Simulation summary

ordered TaW0.5Mo0.5 in Fm-3m, Mn_Mo, 1-in-8 replacement | DFT-HSE06 | average DOS within approximately ±0.4 eV of the Fermi level: 0.616 states/eV per atom
InCeSrBr6 in P-31c | r2SCAN+U | ⟨q_Bader⟩(Sr): 1.60 e | ⟨q_Bader⟩(Ce): 2.00 e | ⟨q_Bader⟩(In): 0.79 e | ⟨q_Bader⟩(Br): -0.73 e
SnAgFrCl2F4 in C2 | r2SCAN+rVV10 | CBM effective mass: 0.58 m_e
Sc6PAs5(010) surface in C2/m, film thickness 17.1 Å | DFT-r2SCAN | E_surf: 1.45 J/m²
Sn3Zn2Ba3 in Cmcm | DFT-r2SCAN | ε1 at 633 nm: 9.4 | imaginary relative permittivity (2nk) at 633 nm: 25
AlTa3N in Cmcm | DFT-r2SCAN | elastic shear modulus: 105 GPa | Young's modulus: 274 GPa | Poisson's ratio: 0.30 | ρ: 13.4 g/cc | bulk modulus: 232 GPa | elastic anisotropy index Aᵁ: 0.78
ZnBa3Se4 in R-3c, uniaxial strain ∥ [0001]: +1.6%, transverse dimensions constant | B1WC | theoretical electronic band gap: 2.67 eV
Ca2Zn2Ge in C2/m | DFT-r2SCAN | interband contribution to ε2 at 3 eV: 12 | interband contribution to ε2 at 5 eV: 4.2
Sc3Ir2PdAl3 in P-62m | DFT-r2SCAN | Fermi-level DOS including spin-orbit effects: 0.59 per eV per atom
Na3AsS3 in P2_13, evaluated at temperature T = 300 K | DFT-r2SCAN | 50% quantile of the κL-weighted phonon frequency distribution: 38 1/cm | 90% quantile of the κL-weighted phonon frequency distribution: 90 1/cm
AlScCO in R-3m | DFT-r2SCAN | main Raman peak position: 759 1/cm | area percentage of the strongest Raman peak: 76 | Raman scattering efficiency S of the strongest mode: 4300 ×10⁻⁹ per cm per sr | spectrally integrated Raman efficiency (all bands): 5700 ×10⁻⁹ per cm per sr | directionally averaged high-frequency permittivity: 7.82
SrMgAl in Pnma | DFT-r2SCAN | unscreened Drude plasma energy: 2.99 eV | minimum unscreened ħω_p over polarizations: 2.39 eV | energy of the lowest-lying plasmon: 10.77 eV | LSPR quality factor −ε′/ε″ (λ = 633 nm): 0.62 | total solar absorptance of an opaque surface: 39 % | luminous transmittance T_lum for a 10 nm thin film: 30 %
Ca2Ge3O8 in C2/m | DFT-r2SCAN | Ca root mean square displacement (1D RMSD) at 0 K: 0.045 Å | Ge root mean square displacement (1D RMSD) at 0 K: 0.034 Å | O root mean square displacement (1D RMSD) at 0 K: 0.052 Å
MgLaScIn in F-43m | AM05 (remark: without LO-TO splitting) | highest Γ-point phonon frequency: 216 1/cm
BeZnSi2N4 in I-4 | a hybrid's calculation of manganese's light (HSE06 ΔSCF on r2SCAN+U's structure, scaled to measurement) | Mn²⁺ photoluminescence (PL) energy: 1.944 eV
HfAg4Te4 in I-42m, hole-type charge carriers | HSE06 + spin-orbit coupling | thermopower S with 1e+18 carriers/cm³ at 900 K: 694 uV/K | thermopower S with 1e+19 carriers/cm³ at 900 K: 496 uV/K | thermopower S with 1e+20 carriers/cm³ at 900 K: 303 uV/K | thermopower S with 1e+21 carriers/cm³ at 900 K: 137 uV/K